First-principles data

| formula | symmetry | case | theory | result | measured |
|---|---|---|---|---|---|
| cubic Ni7 Rh1 | Fm-3m, cubic | -1.6% (001) biaxial strain | PBEsol+DMFT | Sommerfeld coefficient 104.48 mJ/(mol K²) | - |
| tetragonal Ni1 Se4 Y5 | I4/m, tetragonal | +0.8% (001) biaxial strain | PBEsol+DMFT | Sommerfeld coefficient 17.28 mJ/(mol K²) | - |
| monoclinic Ga1 S8 Ti5 | Cm, monoclinic | - | r2SCAN meta-GGA | energy above the convex hull 71 meV per atom; crystal binding energy relative to isolated atoms 5.02 eV per atom; DOS(EF) 0.40 per eV per atom; band-structure Sommerfeld coefficient γ_band 13.3 mJ/(mol K²); ρ 3.56 g/cc | - |
| TaRhGe | Pnma | - | r2SCAN meta-GGA | heat capacity at constant volume (50 K) 20.1 J/(mol K); heat capacity at constant volume (100 K) 45.9 J/(mol K); heat capacity at constant volume (200 K) 64.8 J/(mol K); heat capacity at constant volume (298 K) 69.9 J/(mol K); heat capacity at constant volume (600 K) 73.5 J/(mol K); heat capacity at constant volume (1000 K) 74.4 J/(mol K) | - |
| orthorhombic In1 Rh6 Zr5 | Immm, orthorhombic | - | r2SCAN meta-GGA | energy above the convex hull 59 meV per atom; crystal binding energy relative to isolated atoms 6.10 eV per atom; DOS(EF) 0.67 per eV per atom; band-structure Sommerfeld coefficient γ_band 19.0 mJ/(mol K²); ρ 9.39 g/cc | - |
| monoclinic B7 Fe3 O14 | Cc, monoclinic | - | r2SCAN+U | lattice vibrational entropy at 50 K 7 J/(mol K); lattice vibrational entropy at 100 K 41 J/(mol K); lattice vibrational entropy at 200 K 142 J/(mol K); lattice vibrational entropy at 298 K 247 J/(mol K); lattice vibrational entropy at 600 K 530 J/(mol K); lattice vibrational entropy at 1000 K 797 J/(mol K) | - |
| orthorhombic thorium digermanide (ThGe2) | Cmmm, orthorhombic | - | r2SCAN meta-GGA | energy above the convex hull 0.0 meV per atom; crystal binding energy relative to isolated atoms 5.24 eV per atom; DOS(EF) 0.32 per eV per atom; band-structure Sommerfeld coefficient γ_band 2.25 mJ/(mol K²); ρ 8.88 g/cc; formation enthalpy with spin-orbit coupling -0.674 eV per atom | ThGe2 (ZrSi2 type, Cmcm): density = 8.64 g/cm³ (pycnometry) |
| C40 titanium disilicide (TiSi2) | P6222, hexagonal | - | PBEsol+DMFT | Sommerfeld coefficient 3.171 mJ/(mol K²) | TiSi2 (Fddd): Sommerfeld coefficient = 3.36 mJ/(mol K²) (from 1.6 to 22 K, from the heat capacity, on a single crystal) |